GW (G0W0 from PBE) run on BN (F-43m, #216), +3% uniaxial strain along [110] finished: calculated min. direct gap = 10.45 eV [experimental value: BN (hexagonal (h-BN), P63/mmc): smallest direct gap 6.45 eV (film, doped, 300 K, photocurrent excitation spectroscopy)]
HSE06 hybrid DFT run on wurtzite ZnO (P6_3mc, #186) finished: calculated min. direct gap = 2.56 eV [experimental value: band gap 3.2 eV (bulk)]